r2SCAN+rVV10 predicts that RbScGeBr6 (P312, trigonal) has an E(VB) − E(VB−1) of 0.93 eV. DFT-r2SCAN predicts that YScIr2Ga4 (Amm2) has a stiffness coefficient c44 of 13.9 GPa, a stiffness coefficient c55 of 60.2 GPa and a stiffness coefficient c66 of 80.0 GPa. DFT-r2SCAN predicts that La4RuZn (F-43m, cubic) has a Zn NQCC (absolute value) of 2.38 MHz and a max. NQR freq. (Zn) of 0.713 MHz. DFT-r2SCAN predicts that Fe6AlGaSi4 (P6/mmm) has a polycrystalline transverse sound velocity of 4.262 km s⁻¹ and a ΘD (elastic) of 591.5 K. r2SCAN+rVV10 predicts that CsY(SeO3)Cl2 (P21/c, monoclinic) has a vibrational contribution to the free energy at 50 K of 47 meV atom⁻¹, a vibrational contribution to the free energy at 100 K of 42 meV atom⁻¹, a vibrational contribution to the free energy at 200 K of 22 meV atom⁻¹, a vibrational contribution to the free energy at 298 K of -7 meV atom⁻¹, a vibrational contribution to the free energy at 600 K of -136 meV atom⁻¹ and a vibrational contribution to the free energy at 1000 K of -363 meV atom⁻¹. vdW-DF gives Ta2Se (P4/nmm) (-3% biaxial strain in the (001) plane) a calculated energy gap of 0.00 eV. In experiments on unstrained Ta2Se (P4/nmm), the band gap is 0 eV (a metal, no gap). r2SCAN + spin-orbit coupling predicts that RhSnTe (P21/c) (remark: The undoped crystal's own electrons and holes change the coefficient by 10 μV/K or more up to 10¹⁸ per cm³ at 300 K, up to 10¹⁹ at 600 K and up to 10²⁰ at 900 K, and the second set's often at heavier doping and lower temperature too. Those values hang on the gap, and on giving electrons and holes the same relaxation time. r2SCAN usually makes a gap too narrow. HSE06 gives these bands a gap of 0.49 eV) has an undoped electrical conductivity over relaxation time along the third principal axis at 300 K of 0.013 ×10¹⁸ per Ω m s, an undoped electrical conductivity over relaxation time along the third principal axis at 600 K of 0.50 ×10¹⁸ per Ω m s and an undoped electrical conductivity over relaxation time along the third principal axis at 900 K of 2.5 ×10¹⁸ per Ω m s. r2SCAN+rVV10 shifted to the HSE06 gap gives TiHSeCl (R3m, rhombohedral) a calculated blueshift of the absorption onset from the bandgap of 0.28 eV, a photon energy at which the direct absorption coefficient reaches 10 μm⁻¹ of 2.31 eV, a direct absorption coefficient at 589 nm of 0.00 per μm and an ideal solar cell efficiency η (thickness L = 0.5 μm, direct absorption) of 14.5 %.